[a calculation of effective masses (r2SCAN on HSE06's structure, without spin-orbit coupling)] RbBiO2 in C2/c: hole mass in the lightest direction = 0.95 mₑ, hole mass in the heaviest direction = 7.80 mₑ, holes' distance to the next band at their edge = 0.89 eV, electrons' least distance to the next band, among the states near their edge = 1.14 eV, holes' least distance to the next band, among the states near their edge = 0.69 eV
[DFT-PBEsol] FeSi-type OsSi in P2_13: hole mass (harmonic mean over directions) = 1.847 m_e, shear modulus (Hill average) = 83.76 GPa, Young's modulus (Hill average) = 224.4 GPa, elastic constant C11 = 274.8 GPa, elastic constant C12 = 212.8 GPa
[DFT (r2SCAN)] zinc-blende CdTe, biaxially strained by +3% in the (001) plane: energy relative to the unstrained cell = 6.954 meV/atom, mean in-plane stress, positive in tension = 1.085 GPa
[DFT (r2SCAN)] KNbO3 in Pm-3m: density = 4.68 g/cm³, energy above competing phases = 9 meV/atom, cohesive energy = 5.93 eV/atom [expt.: density 4.634 g/cm³ (cubic perovskite, calculated from crystal structure)]
[PBE+D3(BJ)] ordered GaTe0.5Se0.5 in R3m, sheet, 1-layer slab: cleavage energy = 0.32 J/m2
[DFT (r2SCAN)] SrHg2IF in P4/nmm: width of the clear window above the lowest plasmon = 1.35 eV, width of the hyperbolic range of photon energy = 0.43 eV, chroma C* = 12, lightness L* = 62, redness a* = -4, yellowness b* = -11
[DFT-PBE] KBaPt4 in F-43m: density = 12.71 g/cm³, energy above competing phases = -62 meV/atom, cohesive energy = 4.69 eV/atom, states at Fermi level = 0.31 per eV per atom
[r2SCAN+rVV10] KSbO2 in C2/c: bulk modulus = 36 GPa
[DFT (r2SCAN)] LiSn2 in P4/mmm: magnetic moment = 0.00 μB/atom
[hybrid DFT (HSE06)] rhombohedral BiI3: theoretical band gap = 3.08 eV [expt.: band gap 1.73 eV (hexagonal, 298 K)]
[PBE+D3] InSe in R3m, biaxially strained by +1.5% in the (0001) plane: lowest optical phonon at the zone centre (negative if imaginary) = 39.14 cm⁻¹
[DFT-PBE] RuCoAl2 in P4/mmm: bulk modulus = 188 GPa
[DFT-PBEsol] LaCuSi in P-6m2: magnetic moment = 0.00 μB/atom
[PET-OMat-S (machine-learned potential)] Ga2CS in P6_3/mmc: volume = 13.5 Å³/atom
[DFT (r2SCAN)] Nb3Cr3BP2 in P-62m: magnetic moment = 0.00 μB/atom
[DFT (r2SCAN)] CuNiO(PO4) in C2/m: density = 4.32 g/cm³, energy above competing phases = 28 meV/atom, cohesive energy = 4.82 eV/atom
[DFT (r2SCAN)] NH4PCl4 in C2/m: density = 1.60 g/cm³, energy above competing phases = 52 meV/atom, cohesive energy = 2.95 eV/atom
[r2SCAN+rVV10] CsNbO2F2 in P31m: magnetic moment = 0.00 μB/atom
[WC] ordered Zr0.5Ti0.5O2 in Pc, V_O (q = 0) center (site 3 of 4), 24-site supercell: theoretical widest gap near the Fermi level = 2.106 eV, theoretical gap between filled and empty levels = 0.506 eV [expt.: undoped Zr0.5Ti0.5O2 (alloy, Pbcn): band gap 3.65 eV (diffuse reflectance at room temperature)]
[DFT-PBEsol] ordered Sn0.25Ge0.5Si0.25O2 in C2, Bi_Ge center, on 1 of 4 sublattice sites: substitution energy = 3.24 eV
[DFT (r2SCAN)] CaBiI in I4/mmm: width of the hyperbolic range of photon energy = 1.96 eV, chroma C* = 36, lightness L* = 73, redness a* = 22, yellowness b* = 28, least plasma energy over polarisations = 0.39 eV
[DFT (r2SCAN)] BaCu2(BO3)2 in I4/mcm: volume = 13.7 Å³/atom
[DFT (r2SCAN)] WMoIrCu in Pmm2: lowest optical phonon at the zone centre (negative if imaginary) = 97.86 cm⁻¹
[revPBE] B1 BaTe, biaxially strained by -2% in the (001) plane (remark: doubtful): electron effective mass = 0.26 m_e
[DFT (r2SCAN)] BaTiB2O6 in Cm: magnetic moment = 0.00 μB/atom
[PBE0@PBE] ordered Ge1.5Sn1.5N4 in Pm: theoretical smallest direct gap = 2.675 eV
[DFT-PBEsol] zinc-blende InP in F-43m: volume = 25.4 Å³/atom [expt.: volume 25.27 Å³/atom (diffraction)]
[DFT-PBE] B2 LuPd: volume = 20.5 Å³/atom [expt.: volume 19.91 Å³/atom (diffraction)]
[r2SCANh] BeCrF4 in C2/c: volume = 13.6 Å³/atom
[hybrid DFT (HSE06)] orthorhombic Bi2SiO5 in Cmc2_1: theoretical least direct gap = 4.02 eV
[an independent-particle absorption spectrum (r2SCAN, shifted to HSE06's gap)] ordered K0.5Na0.5AuH3 in P4/m (remark: by direct transitions alone, 0.23 eV above the indirect gap): photon energy at which absorption reaches 1 per μm = 3.16 eV
[r2SCAN+rVV10] Hg2SnF6 in C2/m: highest vibration at Γ, without the longitudinal shift = 591 cm⁻¹, strongest Raman line between 120 and 400 cm⁻¹ = 186 cm⁻¹, scattering efficiency of the strongest Raman line between 120 and 400 cm⁻¹ = 346.8 10⁻⁹ per cm and steradian, scattering efficiency of all the Raman lines between 120 and 400 cm⁻¹, longitudinal ones aside = 456.8 10⁻⁹ per cm and steradian, share of the strongest Raman line between 120 and 400 cm⁻¹ in the area of all above 50 cm⁻¹, longitudinal ones aside = 36 %